Calculated properties

Within SCAN+rVV10, CdZnSe2 [Pmn21] is found to have a calculated VBM–CBM gap of 1.18 eV. In the lab, CdZnSe2 (alloy, F-43m) shows a band gap of 2.1 eV (experimental value quoted from Adachi's 2009 compilation). Within PBEsol, RuCu [P-6m2] is found to have a volume per atom of 12.6 Å^3/atom. Within r2SCAN with HSE06 band edges, the interface between Hf5Sn3 and SiGe(001) (remark: this method failed its lab check) is found to have a φ_Bn of 0.56 eV and a φ_Bp of 0.47 eV. A (100) slab of Pd5Al3 [No. 55] (Pd termination above Al) was studied in r2SCAN, where its specific surface energy equals 1.68 J m⁻². Holes in Ge3Sb2O9 [P63/m] was studied in r2SCAN + spin-orbit coupling, where its Seebeck coefficient S at T = 900 K and doping concentration 1e+18 cm⁻³ equals 699 uV/K, its Seebeck coefficient S at T = 900 K and doping concentration 1e+19 cm⁻³ equals 501 uV/K, its Seebeck coefficient S at T = 900 K and doping concentration 1e+20 cm⁻³ equals 305 uV/K and its Seebeck coefficient S at T = 900 K and doping concentration 1e+21 cm⁻³ equals 121 uV/K. Within r2SCAN, Pb2WO5 [C2/m] is found to have a calculated VBM–CBM gap of 3.36 eV. Experiment gives it an optical gap of 3.9 eV (at an unstated temperature, by ultraviolet and visible reflectance, on a powder). CaRh3InGe [No. 187] was studied in MS-PBEl (remark: doubtful), where its N(E) within ~0.2 eV of E_F equals 0.650 states/eV per atom. Within HSE06, CsMoP2O7 [No. 14] is found to have a calculated smallest direct gap of 4.11 eV. Within r2SCAN+rVV10, CsYbS2 [No. 194] is found to have an electric field gradient V_zz at Cs of -18.6 ×10²¹ V/m², an EFG asymmetry parameter η at the Cs site of 0.00, a magnitude of C_Q(Cs) of 1.55 MHz, a maximum cesium nuclear quadrupole resonance (NQR) frequency of 0.331 MHz, an electric field gradient V_zz at S of 1.79 ×10²¹ V/m² and an EFG asymmetry parameter η at the S site of 0.09. ScCo2B2 [No. 139] was studied in r2SCAN, where its ρ equals 6.07 g/cm³, its formation energy with respect to competing phases equals -11 meV per atom, its cohesive energy equals 5.71 eV atom⁻¹ and its density of states at the Fermi energy equals 0.36 per eV per atom. A (0001) slab of Cu3Ta7O19 [No. 176] (a half-occupied layer of O termination above O, from the bulk band edges) was studied in HSE06, where its E_vac − E_CBM equals 6.19 eV. Within r2SCAN, ScPd9Ga2 [No. 123] is found to have an electronic DOS at the Fermi energy of 0.74 per eV per atom. cesium tribromide (CsBr3) [No. 166] was studied in PBEsol, where its harmonic mean of the directional hole effective masses equals 1.709 m_0. Cu2AuSbSe4 [No. 121] was studied in HSE06, where its formation energy from the elements equals -0.19 eV atom⁻¹. Within r2SCAN, Ni5Zn2Al [No. 139] is found to have a Ni–Al nearest-neighbor distance of 2.46 angstrom, a shortest Ni–Ni bond length of 2.46 angstrom and a Ni–Zn nearest-neighbor distance of 2.47 angstrom. Within HSE06, Ba2Au5Sb3 [Ibam] is found to have a calculated VBM–CBM gap of 0.00 eV. Y2PdTe [No. 63] was studied in r2SCAN+rVV10, where its bare Drude plasma energy equals 2.76 eV, its smallest principal Drude plasma energy ħω_p equals 1.65 eV, its first (lowest) plasmon energy equals 14.03 eV, its total solar absorptance of an opaque surface equals 56 %, its visible light transmittance of a 10 nm film equals 45 % and its hyperbolic bandwidth equals 0.00 eV. HgScNpO6 [No. 149] was studied in r2SCAN shifted to the HSE06 gap + spin-orbit coupling, where its calculated absorption onset relative to the band gap equals 0.27 eV, its photon energy at which the direct absorption coefficient reaches 10 μm⁻¹ equals 3.74 eV, its direct-transition absorption coefficient α(589 nm) equals 0.00 per μm and its ideal PCE at 0.5 μm absorber thickness (direct transitions only) equals 11.5 %. Within r2SCAN, SrRuZnP [No. 129] is found to have a number of electrons in occupied 4d states per Ru atom of 7.6, a centroid of the occupied Ru 4d PDOS (E_F = 0) of -2.91 eV, a number of electrons in occupied 3d states per Zn atom of 10, a centroid of the occupied Zn 3d PDOS (E_F = 0) of -7.22 eV, a number of electrons in occupied 3p states per P atom of 3.8 and a centroid of the occupied P 3p PDOS (E_F = 0) of -4.33 eV. NaH2PO4·H2O [No. 33] was studied in r2SCAN, where its index of refraction for a-polarized light equals 1.493, its refractive index for polarisation parallel to the b-axis equals 1.495 and its refractive index for light polarized along the c axis equals 1.462. Experimentally, it has a refractive index of 1.4852 (orthorhombic, single listed value) and a refractive index of 1.4852 (at 589 nm, anisotropic crystal). Within r2SCAN, Ag2Ru2O7 [C2/m] is found to have an electric field gradient V_zz at Ag of -2.77 ×10²¹ V/m², an EFG asymmetry parameter η at the Ag site of 0.32, an electric field gradient V_zz at Ru of -10.5 ×10²¹ V/m², an EFG asymmetry parameter η at the Ru site of 0.20, a magnitude of C_Q(Ru) of 116 MHz and a maximum ruthenium nuclear quadrupole resonance (NQR) frequency of 34.7 MHz. aluminum sulfide (Al2S3) [No. 60] (same cell size and shape as Ga2S3) was studied in GW (G0W0@r2SCAN), where its calculated smallest direct gap equals 3.941 eV. Experimentally, unstrained Al2S3 (P61) has a band gap of 4.1 eV. Within optB88-vdW, a neutral C interstitial in MgCO3 [P321] (45-atom cell, from the pure elements) (remark: doubtful: it includes the strain energy of another functional's geometry) is found to have a ΔE_f of 5.38 eV. Ba8SrCa3W4O24 [No. 2] was studied in r2SCAN, where its W–O nearest-neighbor distance equals 1.91 angstrom, its Ca–O nearest-neighbor distance equals 2.29 angstrom, its Sr–O nearest-neighbor distance equals 2.38 angstrom and its Ba–O nearest-neighbor distance equals 2.73 angstrom. Within r2SCAN+rVV10, Ti3Ge7TcSiF32 [No. 8] is found to have a volume per atom of 14.1 Å^3/atom. Within r2SCAN+rVV10, Am3Bi [No. 194] is found to have an optical absorption per unit volume of a small spherical particle in water between 400 and 700 nm of 16 μm²/μm³ and an optical absorption per unit volume of a small spherical particle in water between 700 and 1350 nm of 5.6 μm²/μm³. V4MoRu3 [No. 47] was studied in r2SCAN, where its ε_2^inter(3 eV) equals 31 and its ε_2^inter(5 eV) equals 13. Within HSE06 with r2SCAN's spin-orbit shift, WS2/ZrSe3 bilayer is found to have a calculated bandgap of ZrSe3 of 1.222 eV and a calculated bandgap of WS2 of 2.044 eV. Within HSE06+D3, zincblende manganese telluride is found to have a volume per atom of 30.5 Å^3/atom. Experiment gives MnTe (P63/mmc) a volume of 25.08 Å³/atom (diffraction). TiOI [Pmmn] was studied in r2SCAN+U+rVV10, where its saturation magnetisation μ_0M_s equals 0.18 T. Within r2SCAN+rVV10 with HSE06 band edges, Ima2 Sr2In2O5(100) on P3121 Te(10-10), fit 2 is found to have a hole barrier from Sr2In2O5 into Te of -1.87 eV and an electron barrier from Te into Sr2In2O5 of 0.0181 eV. The P_Si–P_Si complex in hafnon (hafnium silicate) was studied in r2SCAN, where its binding energy E_b for (P_Si–P_Si)⁺² from P_Si⁺¹ + P_Si⁺¹ (isolated defects minus complex) equals -0.26 eV, its binding energy E_b for (P_Si–P_Si)⁰ from P_Si⁻¹ + P_Si⁺¹ (isolated defects minus complex) equals 0.28 eV and its binding energy E_b for (P_Si–P_Si)⁻² from P_Si⁻¹ + P_Si⁻¹ (isolated defects minus complex) equals -0.27 eV.